First-principles data

ordered Ge0.75Si0.25 in #156, biaxial ε∥ = -4.5%, (0001) plane
functional: Tersoff (force field)
ΔE vs. the undeformed cell: 57.49 meV per atom
average in-plane stress (tensile positive): -9.841 GPa

CdAgNaS2 in #156
functional: r²SCAN
total magnetic moment per atom: 0.0 μB/atom

AlFe2BiO6 in #146, substitutional Ti on the Fe site (TiFe) (site 1 of 2), 1 out of 8
functional: r²SCAN
remark: doubtful: the moment doesn't fit the electron count, so bands are partly filled on this k-mesh
net μ_spin per cell: 4.145 μB
largest local spin magnetic moment μ_spin: 3.976 μB

NaNiO2 in P21/c, double counting: following, kelvin: 600
functional: PBEsol+DMFT at 600 K, paramagnetic
DMFT band gap in the paramagnetic phase: 0.0 eV
maximum persistent local magnetic moment along one axis in the paramagnetic state (DMFT): 1.0 μB
largest instantaneous local magnetic moment along one axis from DMFT: 1.38 μB

Y2SiWO8 in #82
functional: MACE-MPA-0 (machine-learned potential)
lowest ω_opt(Γ) (< 0 if imaginary): -31.95 1/cm

Hf3SrBa2O9 in #99, in the unit cell of Ba2SrTi3O9
functional: PBE
lowest ω_opt(Γ) (< 0 if imaginary): -57.74 1/cm

CuAgLiF4 in #82
functional: r²SCAN
density: 4.57 g/cm³
E_coh per atom: 3.64 eV/atom

lithium zinc arsenide (LiZnAs) in #62
functional: r²SCAN
density: 4.81 g/cm³
E_compound − E_competing phases: 50 meV per atom
E_coh per atom: 2.54 eV/atom
experiment: LiZnAs (zincblende, F-43m): density 4.58 g/cm³

Au2Na in #191
functional: PBEsol
mean atomic volume: 19 Å^3/atom
experiment: Au2Na (Fd-3m): volume 20.16 Å³/atom (diffraction)

lutetium oxyiodide (LuOI) in #166
functional: r2SCAN+rVV10
bulk elastic modulus: 42 GPa

fluorite-type lanthanum dihydride in #225
functional: r²SCAN
electron-phonon mass enhancement parameter λ: 0.260
300 K electron mean free path: 8.103 nm

AlMgSi in #129
functional: PET-OMAD-S (machine-learned potential)
Hill-averaged shear modulus GH: 19.31 GPa
Young's modulus E in the Hill approximation: 52.35 GPa
elastic stiffness c11: 89.27 GPa
elastic stiffness c12: 34.99 GPa
elastic stiffness c13: 51.68 GPa
elastic stiffness c33: 93.26 GPa

WC-type tungsten mononitride
functional: PBE
lowest ω_opt(Γ) (< 0 if imaginary): 451.4 1/cm

NiRaSi in #62
functional: r²SCAN
density: 6.61 g/cm³
E_compound − E_competing phases: 11 meV per atom
E_coh per atom: 4.02 eV/atom
density of states at the Fermi energy: 0.66 per eV per atom

L12 SnNi3
functional: PBEsol
bulk elastic modulus: 189 GPa

V3CAs in #63
functional: r2SCAN+rVV10
density: 6.70 g/cm³
E_coh per atom: 5.74 eV/atom
density of states at the Fermi energy: 0.65 per eV per atom